Simulation summary

Q: What does r2SCAN meta-GGA give for Ti₆C₅N (P3̄m1)?
A: The density of states within about 0.4 eV of the Fermi level is 0.185 states/eV per atom.

Experimentally, TaC (Fm-3m) has a plasma energy of 7.9 eV (fit to optical phase data).
Task: estimate the r2SCAN meta-GGA result for cubic TaC.
Answer: density of states within about 0.4 eV of the Fermi level 0.301 states/eV per atom, Drude plasma energy (mean over directions) 8.436 eV and resistivity times mean free path, ρλ (mean over directions) 7.005 10⁻¹⁶ Ω m²

Q: What does DFT (PBEsol) give for a neutral aluminum vacancy (next to 8 Al, 3 Ti and 1 W) in Al₆WTi (C2/m) (24-atom cell)?
A: The density of states within about 0.4 eV of the Fermi level is 0.404 states/eV per atom.

Q: What does MS2 give for HfTiB4 (Pmmm)?
A: The density of states within about 0.4 eV of the Fermi level is 0.119 states/eV per atom.

Task: estimate the DFT-LDA result for CoOsAl2 (P4/mmm).
Answer: density of states within about 0.4 eV of the Fermi level 0.673 states/eV per atom and energy of mixing from OsAl and CoAl in the Pm-3m structure 23.70 meV/atom

Task: estimate the DFT (PBEsol) result for a mercury dopant on an indium site in InNi₆As (P4/mmm) (1 in 4) (remark: doubtful).
Answer: density of states within about 0.4 eV of the Fermi level 0.743 states/eV per atom

Q: What does WC give for AlNiCuTi (P4mm)?
A: The density of states within about 0.4 eV of the Fermi level is 0.809 states/eV per atom, the spin polarisation near the Fermi level is 2.49 % and the largest spin moment on one atom is 0.107 μB.

Q: What does optB88-vdW give for SnAu₂Lu₂Ge (P3m1) (2 + 2 superlattice)?
A: The density of states within about 0.4 eV of the Fermi level is 0.181 states/eV per atom.

Task: estimate the LDA (VWN) result for Ge substituting for Al in C15 CaAl2 (Fd-3m) (1 in 16).
Answer: density of states within about 0.4 eV of the Fermi level 0.493 states/eV per atom

Q: What does DFT (PBEsol) give for CsCl-type RuTi?
A: The density of states within about 0.4 eV of the Fermi level is 0.286 states/eV per atom, the shear modulus (Hill average) is 116.1 GPa, the Young's modulus (Hill average) is 298.9 GPa, the elastic constant C11 is 446.7 GPa, the elastic constant C12 is 128.6 GPa and the elastic constant C44 is 93.80 GPa.

Q: What does rev-vdW-DF2 give for SiC (P3m1)?
A: The density of states within about 0.4 eV of the Fermi level is 0.225 states/eV per atom.

In experiments on NiAl (Pm-3m), the shear modulus is 71.5 GPa (polycrystal, 295 K). In experiments on NiAl (B2, Pm-3m), the Young's modulus is 206 GPa. In experiments on NiAl (Pm-3m), the Poisson's ratio is 0.318 (ultrasonic pulse-echo).
Task: estimate the DFT (PBEsol) result for NiAl (R-3m).
Answer: density of states within about 0.4 eV of the Fermi level 0.437 states/eV per atom, shear modulus (Hill average) 79.34 GPa, Young's modulus (Hill average) 206.5 GPa, highest zone-centre vibration of the computed cell 339.4 cm⁻¹, Poisson's ratio (Hill average) 0.301 and longitudinal speed of sound in a polycrystal 6.781 km/s